triclinic C3H4N2I in P-1, no. 2 | HSE06 hybrid DFT | theoretical band gap: 3.40 eV
spinel Y2CdS4 | GW (G0W0@r2SCAN) | theoretical band gap: 2.70 eV
cubic BaZn in Pm-3m, no. 221 | DFT (PBE) | theoretical band gap: 0.00 eV
monoclinic YLuTa2O8 in P2, no. 3, biaxially strained by -2.4% in the (010) plane | SCAN | theoretical band gap: 4.50 eV
orthorhombic USb2O6 in Cmc2_1, no. 36 | HSE06 hybrid DFT | theoretical band gap: 3.01 eV
tetragonal La2AlO3N in I4mm, no. 107 | HSE06 hybrid DFT | theoretical band gap: 2.22 eV
tetragonal CsLaO2 in P4mm, no. 99 | DFT (PBE) | theoretical band gap: 1.32 eV
2H-tungsten sulfide selenide | rev-vdW-DF2 | theoretical band gap: 0.89 eV; vs experiment: WSeS (P3m1): optical gap = 1.84 eV (film, 1 layer, photoluminescence band centre)